Simulation summary

lithium calcium silicate (#121), temperature: 300 / HSE06 / lattice thermal conductivity along c at 300 K by the Boltzmann equation in HSE06 4.76 W/(m K)
bismuth telluride iodide (#216), temperature: 300 / HSE06 / lattice thermal conductivity along c at 300 K by the Boltzmann equation in HSE06 0.59 W/(m K) [measured: BiTeI (P3m1): thermal conductivity 1 W/(m K) (polycrystal, 300 K, less the electrons' part, laser flash with Dulong-Petit heat capacity)]
LaScP2O2N4 (C2/c), temperature: 300 / HSE06 / lattice thermal conductivity along c at 300 K by the Boltzmann equation in HSE06 12.66 W/(m K)